Crystal & Symmetry & System & Functional & Result & measured \\
\hline
Au2 Ge2 Sr1 Y1 & P-3m1 & - & DFT (r2SCAN) & unscreened intraband plasma energy 3.41 eV; lowest bare plasma energy over all polarisations 1.52 eV; energy of the lowest plasmon mode 12.55 eV; Q_LSP (−ε′/ε″) at 633 nm 0.48; fraction of incident sunlight absorbed by an opaque specimen 46 %; luminous transmittance of a 10 nm thick film 38 % & - \\
Gd1 Rb1 Se1 Te1 & R3m & - & r2SCAN+rVV10 & me* (∥ ab) 0.59 m_e; electron m* (∥ c) 0.87 m_e & - \\
orthorhombic HgO & - & +2% biaxial strain in the (001) plane, other dimensions held & rVV10 & calculated direct gap Eg,dir 1.361 eV & - \\
Au5 La2 Sn3 & C2/c & - & DFT (r2SCAN) & density of states at the Fermi level 0.45 per eV per atom & - \\
alpha-CaF2 & - & - & PET-OMATPES (a learned potential that was trained on r2SCAN), at its own relaxed structure and not DFT's & enthalpy of formation -4.25 eV/atom & formation enthalpy = -1219.6 kJ/mol \\
Cd2HgZnS4 & Cm & - & Stillinger-Weber (force field) & lowest Γ-point phonon frequency excluding acoustic modes (imaginary reported as negative) 69.62 cm^-1 & - \\
Ge2 Mn1 Ti6 & P-62m & - & DFT (r2SCAN) & wavelength of the dip in R(λ) 450 nm; dip reflectance 47 % & - \\
CH3NH3PoI3 & Pm & - & DFT (r2SCAN) & D(EF) with spin-orbit interaction 0.10 per eV per atom & - \\
In1 Pd1 Te4 & C2/m & - & r2SCAN+rVV10 & shear modulus G 20.7 GPa; E 54.8 GPa; Poisson ratio 0.33; mass density 7.41 g/cm3; modulus of hydrostatic compression 49.8 GPa; universal anisotropic index 1.6 & - \\
Ca1 Sn1 Sr1 & Pnma & - & DFT (r2SCAN) & separation ΔE between the top valence band and the next lower band at the hole band edge 0.39 eV & - \\
garnet-type Mn3Cr2Ge3O12 & - & - & r2SCAN+U & calculated min. direct gap 2.45 eV & - \\
BaGe2P2 & P42mc & P vacancy & r2SCAN with HSE06 band edges & donor level (1+/0) above Ev 0.55 eV; donor ionization energy (1+/0) 0.70 eV & - \\
Ag2 Au2 Sn1 & P4/mbm & - & DFT (r2SCAN) & number of electrons in occupied 5p states per Sn atom 2.8; band center ε_5p − EF of occupied Sn states -3.36 eV & - \\
LaTi2O5 & Pmmn & - & DFT (r2SCAN) & net magnetic moment μ 0.00 μ_B/atom & - \\
Cs4IO5 & I4 & - & r2SCAN+rVV10 & distance to the convex hull 67 meV atom⁻¹; cohesive energy 3.18 eV/atom; mass density 5.35 g/cm3; formation energy with SOC -1.292 eV/atom & - \\
double perovskite Ba2YSbO6 & Fm-3m & - & DD-r2SCANH with spin-orbit coupling & calculated energy band gap 7.01 eV & - \\
Ga2 Ge1 Mn2 & C2/m & - & DFT (r2SCAN) & logarithmic volume derivative of the magnetic moment 1.30; modulus of hydrostatic compression 72.2 GPa & - \\
Ba5 Ga1 Mg4 & P4/mmm & - & DFT (r2SCAN) & Bader partial charge averaged over Ba sites 0.94 e; Bader partial charge averaged over Mg sites -0.84 e; Bader partial charge averaged over Ga sites -1.35 e & - \\
C6 N12 O18 Se1 Te2 Y18 & P-31m & - & DFT (r2SCAN) & net magnetic moment μ 0.00 μ_B/atom & - \\
Ag2PbMnF8 & P2/m & - & r2SCAN+U & magnitude of the Mn spin magnetic moment with spin-orbit coupling 2.59 μB & - \\
Al6 Nb1 Ti1 & Cmme & at 4 GPa & DFT (PBEsol) & V/N 15.2 A^3/atom & - \\
I4 In1 Na1 & I-4 & - & PET-OMat-S+D3(BJ) (machine-learned potential) & V/N 44.3 A^3/atom & I4 In1 Na1 (P21/c): volume = 42.34 Å³/atom (diffraction) \\
HgRuF5 & C2/c & - & r2SCAN+rVV10 shifted to the HSE06 gap & refractive index in the long-wavelength limit 2.05; ε_inf 4.20; refractive index at a wavelength of 589 nm 2.46; long-wavelength birefringence 0.558; 589 nm birefringence 1.231; direct-transition absorption onset at α = 1 × 10⁴ cm⁻¹ 1.91 eV & - \\
As2 Ba1 Mn1 Pd1 & I-4m2 & - & DFT (r2SCAN) & enthalpy of formation -0.87 eV/atom & - \\